r²SCAN run on EuZn₂Ge₂ (P4/nmm) finished: magnetic moment = 0.00 μB per atom; vs measured: EuZn2Ge2 (I4/mmm): saturation moment per atom 1.32 μB (powder, in a saturating field, 2 K, magnetization at 5.5 T)
r²SCAN run on Zn₂Al₂S₅ (P2₁) finished: spontaneous polarization P_s = 65.6 μC/cm2, upper limit of the energy barrier to polarisation reversal = 192 meV per atom, upper limit on the depth of the polar energy well = 192 meV per atom, intrinsic coercive field E_c (upper bound) = 41.9 MV/cm, total-energy difference E(nonpolar reference) − E(polar) = 192 meV per atom
HSE06 run on CsKAgSb (Ama2), (110) slab, film thickness 7.7 Å (remark: doubtful: it includes the strain energy of another functional's geometry) finished: surface energy per unit area = 0.40 J m⁻²
r2SCAN+U run on K₂CrOF₅ (Cmcm) finished: u_rms(O) along a at 298 K = 0.233 Å, root-mean-square displacement of oxygen atoms along b at 298 K = 0.133 Å, square root of the c-axis mean-square displacement (MSD) of O at 298 K = 0.195 Å, u_rms(F) along a at 298 K = 0.174 Å, root-mean-square displacement of fluorine atoms along b at 298 K = 0.180 Å, square root of the c-axis mean-square displacement (MSD) of F at 298 K = 0.162 Å